DFT results

FeCuS<sub>2</sub> (#33), transition: Néel
functional: r²SCAN fit to orders, Monte Carlo
Néel temperature from energy mapping: 1036 K
experimental value: FeCuS2 (chalcopyrite, I-42d): Néel temperature = 800 K (approximate)

ZnMn<sub>2</sub>P<sub>2</sub> (#137), transition: Néel
functional: r²SCAN fit to orders, Monte Carlo
Néel temperature from energy mapping: 562 K

NiBa<sub>2</sub>F<sub>6</sub> (#139)
functional: r²SCAN+U fit to orders, Monte Carlo
Néel temperature from energy mapping: 76 K
experimental value: Néel temperature = 93 K

Mn<sub>3</sub>SeS<sub>2</sub> (#63), transition: Néel
functional: r²SCAN fit to orders, Monte Carlo
Néel temperature from energy mapping: 545 K

KMnCl3 (P4/mbm)
functional: r²SCAN+U fit to orders, Monte Carlo
Néel temperature from energy mapping: 85 K
experimental value: KMnCl3 (α, Pnma): Néel temperature = 102 K

Co<sub>2</sub>BaO<sub>4</sub> (#46), transition: Néel
functional: r²SCAN+U fit to orders, Monte Carlo
Néel temperature from energy mapping: 560 K

CoBiRa<sub>2</sub>O<sub>6</sub> (#139), transition: Néel
functional: r²SCAN+U fit to orders, Monte Carlo
Néel temperature from energy mapping: 128 K

Fe<sub>3</sub>MnBaO<sub>7</sub> (#4), transition: Néel
functional: r²SCAN+U fit to orders, Monte Carlo
Néel temperature from energy mapping: 669 K

FeRbO<sub>2</sub> (#19), transition: Néel
functional: r²SCAN+U fit to orders, Monte Carlo
Néel temperature from energy mapping: 808 K

MnCuLiS<sub>2</sub> (#43), transition: Néel
functional: r²SCAN fit to orders, Monte Carlo
Néel temperature from energy mapping: 312 K

infinite-layer FeSrO<sub>2</sub>
functional: r²SCAN+U fit to orders, Monte Carlo
Néel temperature from energy mapping: 348 K
experimental value: Néel temperature = 473 K (by neutron diffraction and Mössbauer spectroscopy, on a powder)

Fe<sub>4</sub>Cs<sub>4</sub>O<sub>7</sub>F<sub>2</sub> (#150), transition: Néel
functional: r²SCAN fit to orders, Monte Carlo
Néel temperature from energy mapping: 832 K

Fe<sub>4</sub>Ca<sub>2</sub>Ba<sub>2</sub>O<sub>9</sub> (#139), transition: Néel
functional: r²SCAN fit to orders, Monte Carlo
Néel temperature from energy mapping: 679 K

Mn<sub>4</sub>As<sub>2</sub>Te (#166), transition: Néel
functional: r²SCAN+rVV10 fit to orders, Monte Carlo
Néel temperature from energy mapping: 428 K

CrMn<sub>2</sub>O<sub>6</sub> (#2), transition: Néel
functional: r²SCAN+U fit to orders, Monte Carlo
Néel temperature from energy mapping: 144 K

FeTaO4 (I41md), transition: Néel
functional: r²SCAN+U fit to orders, Monte Carlo
Néel temperature from energy mapping: 171 K
experimental value: FeTaO4 (P42/mnm): Néel temperature = 180 K

FeNiLiO<sub>3</sub> (#12)
functional: r²SCAN+U fit to orders, Monte Carlo
Néel temperature from energy mapping: 468 K

perovskite RbMnF3 (Pm-3m)
functional: r²SCAN+U fit to orders, Monte Carlo
Néel temperature from energy mapping: 76 K
experimental value: Néel temperature = 82 K (single crystal, ultrasonic attenuation)

BaNi<sub>2</sub>P<sub>2</sub>O<sub>8</sub> (#148), transition: Néel
functional: r²SCAN+U fit to orders, Monte Carlo
Néel temperature from energy mapping: 11 K
experimental value: Néel temperature = 24 K

CoMoO(PO4) (C2/c), transition: Néel
functional: r²SCAN+U fit to orders, Monte Carlo
Néel temperature from energy mapping: 132 K